DFT results

r2SCAN+rVV10 with HSE06 band edges predicts that Co on Zn's site in CdZn3Te4 [P-43m] (in the growth that favours it most) has a defect formation enthalpy with the Fermi energy at midgap of 0.43 eV.

DFT-r2SCAN gives monoclinic Ru5Ir [Cm, no. 8] a Ru–Ru nearest-neighbor distance of 2.63 angstrom and a NN Ru–Ir separation of 2.65 angstrom.

DFT-r2SCAN predicts that rhombohedral YGa3 [R-3m, no. 166] has an average Bader volume of Y of 15.8 Å3 and an average Bader volume of Ga of 20.3 Å3.

r2SCAN shifted to the HSE06 gap predicts that orthorhombic LaTaO4 has a threshold energy for direct absorption of 1 per micrometer of 5.27 eV, a calculated absorption threshold measured from the band-gap energy of 0.33 eV, a threshold energy for direct absorption of 10 per micrometer of 5.57 eV, a direct optical absorption coefficient α at λ = 589 nm of 0.00 per μm and an ideal solar conversion efficiency of a 0.5 micron thick PV cell without phonon-assisted absorption of 0.0 %.

HISS+SOC predicts that rhombohedral Ga7As4Sb3 [R3m, no. 160] (on the lattice of Al7As4Sb3) (remark: doubtful: so small a gap may close between the k-points) has a calculated energy gap of 0.09 eV.

DFT-r2SCAN predicts that Li2SiSeS2 [Cmc21] has a NN Si–S separation of 2.08 angstrom, a NN Si–Se separation of 2.33 angstrom and a NN Li–S separation of 2.42 angstrom.

HSE06 + spin-orbit coupling gives the interface of MgS0.8125Te0.1875 with MgS0.3125Se0.6875 (substrate: InP(001)) a conduction-band edge of MgS0.3125Se0.6875 above that of MgS0.8125Te0.1875 of -0.133 eV, a valence-band edge of MgS0.8125Te0.1875 above that of MgS0.3125Se0.6875 of 0.510 eV, a calculated Eg(MgS0.8125Te0.1875) of 3.28 eV and a calculated Eg(MgS0.3125Se0.6875) of 3.65 eV.

DFT-r2SCAN predicts that monoclinic Y4PS2 [C2/m, no. 12] has an average Bader volume of Y of 20.3 Å3, an average Bader volume of P of 32.9 Å3 and an average Bader volume of S of 27.6 Å3.

When Zn2Mo3O8 (P63mc) is measured, the band gap is 1.75 eV (polar hexagonal A2Mo3O8 (kamiokite type), single crystal, optical transmittance). GW (G0W0@r2SCAN) predicts that hexagonal Zn2Mo3O8 [P6_3mc, no. 186] has a calculated energy gap of 2.90 eV.

r2SCAN+rVV10 predicts that C9H12ClN [P-1] has an elastic modulus c44 of 3.0 GPa, an elastic modulus c55 of 2.9 GPa, an elastic modulus c66 of 7.6 GPa, an elastic modulus c14 of 0.3 GPa, an elastic modulus c15 of -1.7 GPa and an elastic modulus c16 of -3.8 GPa.

r2SCAN+rVV10 and r2SCAN predicts that monoclinic CH3NH3AsO2·H2O [P2_1, no. 4] has a frequency ω of the strongest infrared-active mode of 2777 cm-1, an integrated molar absorption coefficient of the strongest IR band of 2396 km/mol, a sum of infrared (IR) band intensities of 11914 km/mol and a frequency of the highest polar LO mode of 3384 cm-1.

r2SCAN+rVV10 shifted to the HSE06 gap predicts that monoclinic (NH4)2C4O4 [P2_1/c, no. 14] has a threshold energy for direct absorption of 1 per micrometer of 4.43 eV, a calculated absorption threshold measured from the band-gap energy of 0.24 eV, a threshold energy for direct absorption of 10 per micrometer of 4.64 eV, a direct optical absorption coefficient α at λ = 589 nm of 0.00 per μm and an ideal solar conversion efficiency of a 0.5 micron thick PV cell without phonon-assisted absorption of 0.0 %.

DFT-r2SCAN gives a neutral V_Ba center in orthorhombic BaZn2Si2O7 [Cmcm, no. 63] (Ba-rich) an unrelaxed E_form of 11.59 eV and a net magnetic moment change Δμ of 2 Bohr magnetons.

DFT-HSE06 gives trigonal SrYAu2Cu2 [P-3m1, no. 164] (remark: doubtful: it includes the strain energy of another functional's geometry) a ΔHf of -0.51 eV per atom.

r2SCAN+rVV10 shifted to the HSE06 gap gives SrDyAgSe3 [P21/m] (remark: 4f levels left out) a calculated absorption threshold measured from the band-gap energy of 0.62 eV, a threshold energy for direct absorption of 10 per micrometer of 3.31 eV, a direct optical absorption coefficient α at λ = 589 nm of 0.40 per μm and an ideal solar conversion efficiency of a 0.5 micron thick PV cell without phonon-assisted absorption of 13.0 %.

PBEsol, with HSE06's band energies predicts that MgZn3Te4 [I-42m] has an acoustic phonon contribution to electron resistivity (to the nearest 5%) of 5 %, an electron transport lifetime τtr of 70 fs, an electron mobility μe along the most favorable axis, from full electron–phonon matrix elements of 860 cm²/Vs, a magnitude of the Seebeck coefficient at an electron concentration of 10¹⁸ cm⁻³ in that model of 220 uV/K, an n-type density-of-states effective mass from HSE06 bands of 0.14 m_0 and an ab-plane electron mobility μe for tetragonal, trigonal or hexagonal symmetry of 860 cm²/Vs.